Calculated properties

r2SCAN+rVV10 gives PtAs2 (space group Pa-3) a volume of 17.9 Å³ per atom. Experiment gives it a volume of 17.70 Å³/atom (diffraction).
PET-OMat-S+D3(BJ) (machine-learned potential) gives ScSbSeTe2 (space group R3m) a volume of 27.8 Å³ per atom.
r2SCAN predicts that ScRbO₂ (space group P6₃/mmc) has a volume of 16.5 Å³ per atom. In the lab, it shows a volume of 14.63 Å³/atom (diffraction).
PET-MAD-S 1.6 (machine-learned potential) predicts that BaLa2Pt3Sn3 (space group R32) has a volume of 26.7 Å³ per atom.
r2SCAN gives Hf4Zn (space group I4/mmm) a volume of 20.8 Å³ per atom.
HSEsol gives Cd₃₂SnSe₂₃S₈ (space group Cm) a volume of 27.3 Å³ per atom.
MS2 gives LiGeBiSe₃ (space group P3m1) a volume of 23.2 Å³ per atom.
r2SCAN gives KNa2ZnF6 (space group P21/c) a volume of 13.9 Å³ per atom.
OFR2 gives Zr5W (space group C2/m) a volume of 21.4 Å³ per atom.
PET-OMAD-S (machine-learned potential) predicts that Ge₂N₂O (space group I4/mmm) has a volume of 13.2 Å³ per atom. In experiments on Ge2N2O (Cmc21), the volume is 13.68 Å³/atom (diffraction).
PET-OMat-S (machine-learned potential) gives GaIn₅As₃Sb₃ (space group Pmm2) (+1.2% uniaxial strain along [100]) a volume of 32.1 Å³ per atom.
r2SCAN+rVV10 predicts that Rb₂ThSe₃ (space group C2/m) has a volume of 34.3 Å³ per atom.
r2SCAN predicts that Ni3AuGe6 (space group R-3m) has a volume of 15.7 Å³ per atom.
r2SCAN predicts that BaYCuO₃ (space group C2/c) has a volume of 18.0 Å³ per atom.
HSE06 gives NiPtBi3 (space group P21/m) (+0.75% uniaxial strain along [001]) a volume of 23.2 Å³ per atom.
HSE06 predicts that AgTlSiSe₄ (space group I-4) has a volume of 26.7 Å³ per atom.
r2SCAN predicts that CeZnSn (space group P6₃/mmc) has a volume of 25.5 Å³ per atom.
HSEsol gives AlPd₂Ga (space group Cmcm) a volume of 14.0 Å³ per atom.
r2SCAN+D4 gives AlVTe2O8 (space group P21/c) a volume of 12.8 Å³ per atom. In the lab, AlVTe2O8 (P21/c) shows a volume of 13.05 Å³/atom (298 K, diffraction).
HSE06 gives KLi₂Cu₃P₂ (space group R-3m) a volume of 17.9 Å³ per atom.
CAM-B3LYP gives chalcopyrite AgTlSe2 (space group I-42d) (-2.25% biaxial strain in the (100) plane) a volume of 29.1 Å³ per atom. Measurements on unstrained AgTlSe2 (P-31m) find a volume of 28.01 Å³/atom (diffraction).
PBEsol gives GaAlN₂ (space group R-3m) a volume of 8.8 Å³ per atom.
r2SCAN gives AgBC₄N₄ (silver tetracyanoborate) (space group P-43m) (at 3 GPa) a volume of 17.7 Å³ per atom.
PBEsol predicts that CuMnAs (space group P4/nmm) (-2% biaxial strain in the (001) plane) (remark: not the ground state) has a volume of 13.0 Å³ per atom.
rVV10 predicts that tetragonal potassium superoxide (space group I4/mmm) has a volume of 16.5 Å³ per atom. In experiments on it, the volume is 18.16 Å³/atom (diffraction).
r2SCAN gives Ba₂PrNbO₆ (space group P2₁/c) a volume of 16.1 Å³ per atom. As measured, Ba2PrNbO6 (P21/c) has a volume of 15.77 Å³/atom (diffraction).
optB86b-vdW predicts that C40 tantalum digermanide has a volume of 16.1 Å³ per atom. Experiment gives it a volume of 15.79 Å³/atom (diffraction).
r2SCAN predicts that TaAsO₄ (space group Cc) has a volume of 13.4 Å³ per atom.
r2SCAN gives YRh₂B₂ (space group I4/mmm) a volume of 13.7 Å³ per atom.
r2SCAN+D4 gives CH₄ (methane) (space group I-43m) (at 1.5 GPa) (remark: doubtful: the pseudopotential, basis or grid may have caused an error) a volume of 7.5 Å³ per atom.
PBEsol predicts that RbLi₂BiCl₆ (space group R-3) has a volume of 29.3 Å³ per atom.
PET-OMat-S+D3(BJ) (machine-learned potential) gives BaRh₂F₁₂ (space group P-1) a volume of 14.6 Å³ per atom.